Calculated properties

* VTi2SiC4 [P3m1, no. 156]: r2SCAN+rVV10 volume 12 Å³ per atom
* CoRhGa6 [Cmmm]: r2SCAN volume 16 Å³ per atom
* La2Sn2Te [Amm2, no. 38]: r2SCAN volume 32 Å³ per atom
* Y3SnCN [P-3m1, no. 164]: r2SCAN volume 20 Å³ per atom
* LiOsI6 [R-3m], at 1 GPa: PBEsol volume 39 Å³ per atom
* EuY3Se4 [Pmmm]: r2SCAN volume 25 Å³ per atom
* BiPtSe [P213, no. 198]: r2SCAN+rVV10 volume 23 Å³ per atom
* Mg2Lu2Zr [I4/mmm, no. 139]: PBEsol volume 24 Å³ per atom
* Pb2CeMnO6 [C2/m, no. 12]: r2SCAN+U volume 14 Å³ per atom
* Pb3W2N6 [I4/mmm, no. 139]: SevenNet-l3i5 (machine-learned potential) volume 16 Å³ per atom
* Ag3Cu3Cd3Sb4S12 [R3]: r2SCAN volume 23 Å³ per atom
* La3GaO [C2/m, no. 12]: PBEsol volume 27 Å³ per atom
* LaCuS2 [P3m1, no. 156], at 1 GPa: PET-OMAD-S (machine-learned potential) volume 21 Å³ per atom [measured: LaCuS2 (P21/c) at ambient pressure: volume 20.70 Å³/atom (diffraction)]
* CdGa4P4S [R3m, no. 160]: PET-OMAD-S (machine-learned potential) volume 21 Å³ per atom
* TaWB2 [Pmc21, no. 26]: r2SCAN volume 11 Å³ per atom
* CuVN2 [R-3m, no. 166]: LDA volume 9 Å³ per atom